DFT results

According to r2SCAN+rVV10, a-Si–B–O (20.5 at.% Si, 15.4 at.% B and 64.1 at.% O) (remark: a learned potential made the glass; the cells have voids) has a vibrational entropy at 300 K of 1.67 k_B per atom and a zero-point energy of 115 meV/atom.
At the DFT (r2SCAN) level, Pd$_{2}$Cu$_{3}$Ag (#123) shows an energy above hull of 34 meV/atom, a cohesive energy of 3.86 eV/atom, a states at Fermi level of 0.22 per eV per atom, an unenhanced Sommerfeld coefficient of 3.06 mJ/(mol K²) and a density of 10.42 g/cm³.
At the DFT (r2SCAN) level, La2Pd5Zn3 (Ibam) shows an energy above hull of 54 meV/atom, a cohesive energy of 3.98 eV/atom, a states at Fermi level of 0.48 per eV per atom, an unenhanced Sommerfeld coefficient of 11.2 mJ/(mol K²) and a density of 8.81 g/cm³.
At the DFT (r2SCAN) level, iridium ditelluride (IrTe$_{2}$) (#164) shows a superconducting gap of 0.81 meV, a gap spread of 30 %, a London penetration depth of 57 nm, a coherence length of 81 nm, a Sommerfeld coefficient with phonon enhancement of 8.2 mJ/(K² mol of formula units) and a states of both spins at Fermi level of 0.61 per eV per atom. In experiments on IrTe2 (C2/m), the Sommerfeld coefficient is 1.8 mJ/(mol K²) (at low temperatures, from the heat capacity, on a polycrystal).
According to DFT (r2SCAN), Ag$_{2}$InS$_{3}$ (#43) has an energy above hull of 76 meV/atom, a cohesive energy of 3.18 eV/atom, a states at Fermi level of 0.48 per eV per atom, an unenhanced Sommerfeld coefficient of 6.78 mJ/(mol K²) and a density of 4.94 g/cm³.
According to PBEsol+DMFT, CaCuFeGe$_{2}$ (#119) (remark: not the ground state) has an electronic heat capacity coefficient γ of 32.635 mJ/(mol K²).
According to r2SCAN+rVV10, Ca$_{4}$SbTe$_{3}$ (#221) has an energy above hull of 105 meV/atom, a cohesive energy of 4.01 eV/atom, a states at Fermi level of 0.54 per eV per atom, an unenhanced Sommerfeld coefficient of 10.16 mJ/(mol K²), a density of 4.32 g/cm³ and a formation energy with spin-orbit coupling of -1.614 eV/atom.
At the DFT (r2SCAN) level, ScNiRhIn (#216) shows an energy above hull of 54 meV/atom, a cohesive energy of 4.77 eV/atom, a states at Fermi level of 0.74 per eV per atom, an unenhanced Sommerfeld coefficient of 6.96 mJ/(mol K²) and a density of 8.40 g/cm³.
According to DFT (r2SCAN), LiTl$_{3}$Sb$_{2}$S$_{6}$ (#12) has an energy above hull of 70 meV/atom, a cohesive energy of 3.02 eV/atom, a states at Fermi level of 0.43 per eV per atom, an unenhanced Sommerfeld coefficient of 12.2 mJ/(mol K²), a density of 6.13 g/cm³ and a formation energy with spin-orbit coupling of -0.430 eV/atom.
According to DFT (r2SCAN), Sr$_{2}$La$_{2}$MgRu$_{3}$O$_{12}$ (#1) has an energy above hull of 4 meV/atom, a cohesive energy of 5.77 eV/atom, a states at Fermi level of 0.06 per eV per atom, an unenhanced Sommerfeld coefficient of 2.8 mJ/(mol K²) and a density of 6.59 g/cm³.
At the PBEsol+DMFT level, Ba2CoNaN (P4/mmm) shows an electronic heat capacity coefficient γ of 15.030 mJ/(mol K²).
According to DFT (r2SCAN), Sc$_{3}$ZrSi$_{8}$ (#25) has an energy above hull of 49 meV/atom, a cohesive energy of 5.14 eV/atom, a states at Fermi level of 0.30 per eV per atom, an unenhanced Sommerfeld coefficient of 8.4 mJ/(mol K²) and a density of 3.71 g/cm³.